Simulation summary

Compound & Space group & System & Method & Remark & Result & experiment \\
\hline
MoTaSe$_4$ & P$\bar{6}$m2 & - & r2SCAN+D3(BJ) & without LO-TO splitting & ω$_{max}$(Γ) 344 cm⁻¹ & - \\
LuSeI & Pmmn & - & HSE06 & - & computed smallest direct band-gap energy E$_g$,dir 2.97 eV; computed band gap including spin-orbit coupling 2.73 eV; computed smallest direct gap including spin–orbit coupling (SOC) 2.73 eV & - \\
Sc$_3$NbPd$_{12}$ & P4/mmm & - & phonons alone in r2SCAN, at 300 K & - & electron λ$_{mfp}$ (300 K, r2SCAN, any SOC correction applied) 25.5 nm; intrinsic (phonon-limited) resistivity ρ at 300 K 12.06 μΩ cm & - \\
YHfCu2Ga2 & P-6m2 & - & r2SCAN & - & principal EFG component V$_{zz}$ at the Cu site 2.81 ×10²¹ V/m²; (V$_{xx}$ − V$_{yy}$)/V$_{zz}$ at the Cu site 0.00; Cu quadrupolar coupling constant C$_Q$ (absolute value) 15.0 MHz; highest zero-field quadrupole resonance frequency of the Cu nuclei 7.48 MHz; principal EFG component V$_{zz}$ at the Ga site 9.91 ×10²¹ V/m²; (V$_{xx}$ − V$_{yy}$)/V$_{zz}$ at the Ga site 0.00 & - \\
CaTi$_4$Se$_8$ & R$\bar{3}$m & - & r2SCAN & - & principal EFG component V$_{zz}$ at the Ca site -1.10 ×10²¹ V/m²; (V$_{xx}$ − V$_{yy}$)/V$_{zz}$ at the Ca site 0.00; Ca quadrupolar coupling constant C$_Q$ (absolute value) 1.08 MHz; highest zero-field quadrupole resonance frequency of the Ca nuclei 0.232 MHz & - \\
Li$_8$PuS$_6$ & R$\bar{3}$ & - & HSE06 & - & computed VBM–CBM gap 2.1 eV & - \\
InAl$_3$Te$_4$ & P6$_3$mc & - & r2SCAN+rVV10 & - & CBM effective mass 0.41 m₀ & - \\
Ga$_2$Al$_2$GeO$_8$ & C2/m & - & r2SCAN + SOC & - & valence-band spin splitting Δ$_v$ 0.00 meV; valence-band spin-splitting strength α$_v$ 0.00 eV Å; magnitude of the conduction-band spin splitting 0.00 meV; linear spin-splitting coefficient of the conduction band 0.00 eV Å & - \\
Mg$_3$VS$_4$ & R$\bar{3}$m & - & Boltzmann equation in r2SCAN+rVV10 & without scattering by spins & κ$_{ph}$ anisotropy ratio (max/min, 300 K, r2SCAN-BTE) 1.20; minimum principal component of κ$_{ph}$(300 K) from the BTE at the r²SCAN level 9.07 W/mK; mean phonon thermal conductivity κ$_{ph}$ at 300 K calculated using r2SCAN with van der Waals corrections 10.3 W/mK & - \\
Hf3Zr3CuSb2 & P-62m & - & r2SCAN & - & average Bader volume of Hf 19.5 Å^3; average Bader volume of Zr 17.1 Å^3; average Bader volume of Cu 20.6 Å^3; average Bader volume of Sb 30.2 Å^3 & - \\
trigonal Ta$_2$C(0001)/rhombohedral B$_6$P(0001) interface, coincidence cell 2 & - & - & r2SCAN+rVV10 with HSE06 band edges & this method failed a lab check: a barrier's change between two metals on one substrate & electron barrier height 1.34 eV; hole barrier height 1.86 eV & - \\
Sr2MnO3 & Immm & - & HSE06 & - & computed VBM–CBM gap 0.0 eV & - \\
C14 Laves phase Mg$_2$Cu$_3$Si & - & (10$\bar{1}$1) slab, terminated by a half-occupied layer of MgCu over Si & r2SCAN & - & work function 4.3 eV & - \\
MgHfAu$_2$ & Fm$\bar{3}$m & lattice fixed to that of MgHfPd$_2$ & AM05 & - & lowest ω$_{opt}$(Γ) (< 0 if imaginary) 88.88 cm⁻¹ & - \\
HfGa$_2$ & Imma & - & r2SCAN & - & reflectivity for light of wavelength 450 nm 54 %; reflectivity for light of wavelength 550 nm 53 %; reflectivity for light of wavelength 633 nm 55 %; reflectivity for light of wavelength 650 nm 55 % & - \\
SmRu4B4 & I41/acd & - & r2SCAN & 4f levels left out & computed VBM–CBM gap 0.0 eV & - \\
CrCoAs$_2$ & P$\bar{3}$m1 & - & r2SCAN & - & resistivity × MFP, worst axis 18.2 ×10⁻¹⁶ Ω m²; spin polarization of the current 52 % & - \\
C$_{20}$H$_{14}$CdN$_{16}$S$_2$ & P$\bar{1}$ & - & r2SCAN+rVV10 & - & shear modulus G 9.1 GPa; Young modulus 23.5 GPa; Poisson coefficient 0.29; mass per unit volume 1.91 g/cc; bulk modulus 17.0 GPa; universal elastic anisotropy (A$_U$) 3.5 & - \\
SmRh$_2$ & Fd$\bar{3}$m & - & r2SCAN & metallic, and in good metals electrons carry most of the heat & Pugh's ductility index (B/G) 2.70; longitudinal acoustic velocity 4.69 km/s; sound velocity v$_T$ (shear mode) 2.34 km/s; mean sound speed 2.62 km/s; Debye temperature 298 K; minimum lattice contribution to the thermal conductivity 0.76 W/mK & - \\
Ni2Cu5Zn2 & Cm & - & r2SCAN & - & unscreened Drude plasma energy 6.51 eV; lowest bare plasma energy over all polarisations 5.41 eV; lowest plasmon energy ħω_pl 10.88 eV; plasmonic quality factor −ε$_1$/ε$_2$ at 633 nm 0.69; total solar absorptance of an opaque surface 29 %; visible light transmittance of a 10 nm film 27 % & - \\
K$_3$TlY$_2$O$_6$ & C2/m & - & r2SCAN & - & principal EFG component V$_{zz}$ at the Tl site 11.0 ×10²¹ V/m²; (V$_{xx}$ − V$_{yy}$)/V$_{zz}$ at the Tl site 0.04; principal EFG component V$_{zz}$ at the Y site 6.77 ×10²¹ V/m²; (V$_{xx}$ − V$_{yy}$)/V$_{zz}$ at the Y site 0.00 & - \\
Y$_2$FeAl$_4$Ga$_2$ & I4/mmm & - & LDA & - & density of states N(E) averaged over approximately E$_F$ ± 0.4 eV 0.528 states/eV per atom; electron spin polarization in an energy window around E$_F$ -21.21 %; maximum atom-resolved spin moment 0.716 μB; magnetocrystalline anisotropy per atom (positive favours an easy axis over an easy plane) 0.002 meV per atom; magnetocrystalline anisotropy energy density (positive for an easy axis) 0.017 MJ/m³; atomic orbital magnetic moment (most magnetic element) 0.049 μB & - \\
ZrTiN & Pmmn & - & r2SCAN & - & reflectivity for light of wavelength 450 nm 53 %; reflectivity for light of wavelength 550 nm 54 %; reflectivity for light of wavelength 633 nm 56 %; reflectivity for light of wavelength 650 nm 56 % & - \\
Zr2Mo3Cr & R-3m & - & r2SCAN & - & antiferromagnetic-to-paramagnetic transition temperature 525 K; magnetic transition temperature (MFA) 697 K; Curie–Weiss θ -100 K; magnon bandwidth 338 meV; speed of the fastest magnons 93 km/s & - \\
Ca3Ga4Pb2 & C2/m & - & PET-OMat-S (machine-learned potential) & - & E$_{form}$ -0.4 eV/atom & - \\
Zr$_2$Si/Si(110) contact, with interfacial Mg & - & - & r2SCAN & - & interfacial energy per unit area (γ$_{int}$) 0.68 J/m² & - \\
In$_2$GeTe$_4$ & I$\bar{4}$ & - & r2SCAN+rVV10 & - & mass per unit volume 5.33 g/cc & - \\
IrCoGa$_2$ & Fm$\bar{3}$m & neutral iridium antisite on the cobalt site, 32-atom simulation cell & PBEsol+DMFT & - & maximum dynamically screened moment of a d shell in the paramagnetic state 0.407 μB; max. d-shell μ$_{inst}$ 1.429 μB & - \\
CsTl$_2$CuCl$_5$ & I422 & - & r2SCAN+U+rVV10 & - & abs(m$_{spin}$) on Cu (SOC) 0.55 μB & - \\
UAuSb2 & P4/nmm & +3% biaxial strain in the (001) plane & r2SCAN+SOC & - & magnetic moment 0.0 μ_B/atom & unstrained UAuSb2 (P4/nmm): saturation moment per atom = 0.2 μB (1.9 K, spontaneous magnetization) \\
Y$_6$Ru$_5$Ga & Immm & - & r2SCAN & - & yttrium 4d density of states at the Fermi energy per eV per yttrium atom 0.23; ruthenium 4d density of states at the Fermi energy per eV per ruthenium atom 0.30; gallium 4s density of states at the Fermi energy per eV per gallium atom 0.035; gallium 4p density of states at the Fermi energy per eV per gallium atom 0.28 & - \\
LiAc$_2$IrO$_6$ & R$\bar{3}$ & - & r2SCAN & - & E$_{form}$ -2.6 eV/atom & - \\